DFT results

| compound | symmetry | case | theory | remark | result | experiment |
|---|---|---|---|---|---|---|
| Sn2Ba3As4 | #15 | - | r2SCAN+rVV10 | - | per-atom electron population of the occupied Ba(5p) states 6.0; occupied Ba 5p band centre relative to the VBM -13.17 eV; per-atom electron population of the occupied Sn(5s) states 1.3; occupied Sn 5s band centre relative to the VBM -7.60 eV; per-atom electron population of the occupied Sn(5p) states 2.4; per-atom electron population of the occupied As(4s) states 1.7 | - |
| C6H2CdN2O4 | P21/c | - | r2SCAN+rVV10 | - | energy above the convex hull 202 meV/atom; cohesion energy 5.43 eV atom⁻¹; mass per unit volume 2.86 g/cm3 | - |
| Ga7Ni5Sc | #44 | - | HSE | doubtful: the average over energy may be far from the value at the Fermi level itself, and can even change the other way | electronic density of states near the Fermi level (within about 0.4 eV) 0.332 states/eV per atom | - |
| Ru2MoWTa4 | #38 | - | PET-OMAD-S (machine-learned potential) | - | atomic volume 15.9 Å³/atom | - |
| TiHf2N3 | #71 | - | r²SCAN | - | average net Bader charge per Hf atom 2.13 e; average net Bader charge per Ti atom 1.65 e; average net Bader charge per N atom -1.97 e | - |
| LaY2AcSe4 | P2/m | - | r2SCAN+rVV10 | - | visible light transmission (VLT) through a 10 nm film 76 %; energy width ΔE of the hyperbolic window 0.00 eV; average interband dielectric loss factor ε″ over the 800–2500 nm band 8.3 | - |
| monoclinic Al2Y4O9 | - | Y vacancy defect (VY), site 4e at 0.34 0.13 0.94 | HSE | further charges may be stable | trap level Et − Ev (2+/+) 0.97 eV; trap depth Ec − Et (2+/+) 5.06 eV; trap level Et − Ev (+/0) 1.64 eV; donor ionization energy (+/0) 4.40 eV; trap level Et − Ev (0/3−) 1.78 eV; trap depth Ec − Et (0/3−) 4.25 eV | - |
| CuSrSb | #194 | at 600 K | r2SCAN+rVV10 | - | lattice thermal conductivity κL 2.4 W/m·K; monoisotopic lattice thermal conductivity 2.4 W/m·K; lattice thermal conductivity at a crystallite size of 100 nm 1.9 W/m·K; phonon thermal diffusivity Dph 1.5 mm²/s; volumetric specific heat at constant volume 1.60 MJ/(m³ K); anharmonic linewidth/frequency (heat-capacity-weighted, %) 2.6 | - |
| GaInZnO4 | #63 | - | r²SCAN | - | electron effective mass mn* (density of states) 0.22 mₑ; electron effective density of states (Nc) at 300 K 2.6e+18 cm^-3; energy separation to the next conduction band 4.08 eV; hole effective mass 2.2 mₑ; hole density-of-states effective mass 3.9 mₑ; Nv at 300 K 1.9e+20 cm^-3 | - |
| NbSeCl3 | #13 | - | r2SCAN+rVV10 | - | atomic volume 24.8 Å³/atom | volume 25.03 Å³/atom (293 K, diffraction) |
| GaMg2CuS4 | #82 | - | r²SCAN | - | shear elastic modulus 27 GPa; modulus of elasticity in tension 72 GPa | - |
| MnLi4Si2O7 | #9 | - | HSE | - | calculated energy gap 5.06 eV | - |
| Sn2Al3PdY3 | #189 | - | r²SCAN | - | Fermi-level density of states g(EF) in the presence of SOC 0.43 per eV per atom | - |
| In2Ba3Ge2(010) slab | #71 | 10.1 Å film | PET-MAD-S 1.6 (machine-learned potential) | - | γ_surf 0.69 J/m^2 | - |
| GaInCdSe2Te2 | #5 | at 4 GPa | AM05 | - | calculated energy gap 1.06 eV | - |
| CoSi2(111) (Fm-3m)/InVO4(010) (Cmcm) junction | - | - | r2SCAN+rVV10 | - | shortest interfacial contact distance 1.70 angstrom; dipole-induced potential shift at the interface -2.29 eV | - |